1. double perovskite OsNiSr2O6 (#87): r2SCAN highest magnetic moment on any atom 1.71 Bohr magnetons, magnetization 0.39 T, absolute DOS spin polarization at EF 100 %, magnetic energy difference ΔE = E_other − EFM (lowest-energy other order) 12 meV per magnetic atom
2. rhombohedral SnCaO3 (#148): HSE06 computed direct band gap 5.06 eV
3. NaBeSb (P63/mmc): HSEsol volume 22.6 Å³/atom; vs measured: volume = 23.10 Å³/atom (diffraction)
4. alpha-Ta, -0.5% biaxial strain in the (001) plane: PBEsol phonon contribution to the basal-plane electrical resistivity at 300 K 12.10 uOhm cm, c-axis ρe-ph at 300 K 12.36 uOhm cm, λep 0.931, electron mean free path at 300 K 3.760 nm; vs measured: unstrained Ta (Im-3m): electron–phonon coupling constant = 0.65 (empirical value); unstrained Ta (bcc, Im-3m): resistivity = 12.45 μΩ cm (298 K); unstrained Ta (body-centered cubic, Im-3m): resistivity = 13.5 μΩ cm (293 K)
5. TaWTe4 (P-6m2): rev-vdW-DF2 formation enthalpy -0.17 eV/atom
6. hexagonal Ga2Re (#194): LDA electronic DOS in a window of about ±0.2 eV centered on the Fermi energy 0.340 states/eV per atom
7. 2H-SiC (P63mc), -0.5% biaxial strain in the (10-10) plane: r2SCAN+rVV10 volume 10.2 Å³/atom; vs measured: unstrained SiC (P63mc): volume = 10.34 Å³/atom (diffraction)
8. MnNaSi2O6 clinopyroxene: r2SCAN theoretical density 3.60 g/cc, E_hull (compound itself excluded from the hull) -15 meV/atom, energy of cohesion 5.74 eV/atom; vs measured: density = 3.51 g/cm³ (clinopyroxene)
9. SrLaTl2 (Fm-3m): anisotropic Eliashberg theory in PBEsol superconducting transition temperature from anisotropic Eliashberg theory 2.4 K
10. orthorhombic CdBaK2As2 (#26): r2SCAN with spin-orbit coupling αR (CBM, r2SCAN) 0.16 eV Å, proportion of conduction band edge spin polarization along one axis, r2SCAN meta-GGA 88 %, overall single-axis fraction of the CBM spin texture (r2SCAN) 87 %, valley splitting at the valence band maximum (r2SCAN) 0.000 meV
11. B2 RhZr(111) surface: r2SCAN+rVV10 surface energy σ 1.99 J m⁻²
12. hexagonal Mo2TaCN2 (#187): rVV10 computed E_gap 0.00 eV
13. Sc2GaN3 (I4/mmm): PBEsol Debye temperature from elastic wave velocities 787.1 K
14. cubic Ag3Li (#221): r2SCAN formation enthalpy -0.11 eV/atom
15. hexagonal NiS, at 15 GPa: PBE electronic DOS in a window of about ±0.2 eV centered on the Fermi energy 0.588 states/eV per atom, mean Fermi speed 3.693 10⁵ m/s, isotropically averaged Drude plasma energy 4.627 eV, intraband plasma energy for polarisation parallel to the basal plane 4.003 eV, Drude plasma energy ħω_p along the c axis 5.673 eV, direction-averaged ρλ 11.03 10⁻¹⁶ Ω m²
16. hexagonal Pt3Pd3Ti2 (#194): r2SCAN theoretical density 13.93 g/cc, E_hull (compound itself excluded from the hull) -13 meV/atom, energy of cohesion 5.65 eV/atom, total density of states (TDOS) at EF 0.20 per eV per atom
17. orthorhombic Ga2Eu (#71): r2SCAN magnetization M 2.36 μ_B/atom
18. BaPtGa (Pnma), wavelength: 633, thickness: 10: PBE C* value in CIELAB colour space 5, solar absorptance αs (flat surface) 43 %, luminous transmittance T_lum at a film thickness of 10 nm 32 %, width of the photon-energy interval showing hyperbolic behaviour 0.00 eV
19. rhombohedral NbAgO3 (#161): r2SCAN static dielectric constant 48.4; vs measured: NbAgO3 (Pbcm): static permittivity = 120 (powder, dielectric measurement at 1 MHz)
20. FePS (P21/c): r2SCAN theoretical density 5.00 g/cc, E_hull (compound itself excluded from the hull) 122 meV/atom, energy of cohesion 4.04 eV/atom; vs measured: density = 4.84 g/cm³ (arsenopyrite type, 298 K, X-ray density)
21. Bi2Br3Cl3 (P312): r2SCAN+rVV10 magnetization M 0.00 μ_B/atom
22. SmAlO3 (R-3c), (01-15) surface: r2SCAN surface energy σ 1.80 J m⁻²
23. hexagonal Ir2ThC (#180): r2SCAN volume 16.5 Å³/atom
24. MgAlGe (P4/nmm): r2SCAN solar absorptance αs (flat surface) 33 %, −Re(ε)/Im(ε) at a wavelength of 300 nm 1.25, reflectance at 300 nm 73 %, daylight transmittance at a film thickness of 10 nm 29 %, polarization-dependent reflectance difference (300 nm) 1 points, second-highest principal plasma energy divided by the highest 1